Computed values

Sr6In2O in Fm-3m by DFT-HSE06 -> volume 34.2 Å³ per atom
intermetallic Ta4Nb3W in P4/mmm by DFT-r2SCAN -> volume 17.7 Å³ per atom
lanthanum copper oxide La4Cu2O in I4/mmm by DFT-r2SCAN -> volume 25.6 Å³ per atom
defect chalcopyrite CdGa2S4 in I-4 by rev-vdW-DF2 -> volume 22.6 Å³ per atom [experiment: volume 22.37 Å³/atom (diffraction)]
CaMgBiI in R-3m by PBEsol+D3 -> volume 32.8 Å³ per atom
intermetallic Zr6RhAl2 in P-62m by DFT-r2SCAN -> volume 20.7 Å³ per atom
CaCu2O3 in Pmmn by r2SCAN+U -> volume 12.1 Å³ per atom
ordered Sr2MgSb0.5As1.5 in Cm by DFT-r2SCAN -> volume 30.3 Å³ per atom
rubidium nickel uranium sulfide RbNiUS3 in Cmcm by DFT-r2SCAN -> volume 24.3 Å³ per atom
intermetallic Y3Au2Al in P4/mmm by DFT-r2SCAN -> volume 23.2 Å³ per atom
Zn2SiTe4 in I-4 by r2SCAN+rVV10 -> volume 29.1 Å³ per atom
Cs2SrCaAs2 in P-4m2 by r2SCAN+rVV10 -> volume 38.4 Å³ per atom
intermetallic CeZnGa in P63/mmc by DFT-r2SCAN -> volume 22.1 Å³ per atom
CuFe2O4 in Pnma by r2SCAN+U -> volume 10.4 Å³ per atom
Nb2S in P4/nmm by BEEF-vdW -> volume 17.8 Å³ per atom
Sn2Sb2O7 in C2/m by DFT-PBEsol -> volume 13.5 Å³ per atom
RbPaTe3 in P63/mmc by r2SCAN+rVV10 -> volume 41.0 Å³ per atom
ordered KTa0.5Nb0.5O3 in R3m, superlattice with a 2 + 2 repeat by PET-OMAD-S+D3(BJ) (machine-learned potential) (remark: doubtful) -> volume 12.5 Å³ per atom
NbMoFeRu3ZnSn in P4/nmm by DFT-PBEsol -> volume 14.3 Å³ per atom
AgSn4Se5 in I4/m by r2SCAN+rVV10 -> volume 25.1 Å³ per atom
intermetallic La3FeZn in C2/m by DFT-r2SCAN -> volume 28.4 Å³ per atom
YPd6Zn6 in Immm by DFT-r2SCAN -> volume 15.2 Å³ per atom
intermetallic YTiRu2 in P4/mmm by SCAN+rVV10 -> volume 16.7 Å³ per atom
BiSbSe3 in Pmn21 by optB88-vdW -> volume 28.7 Å³ per atom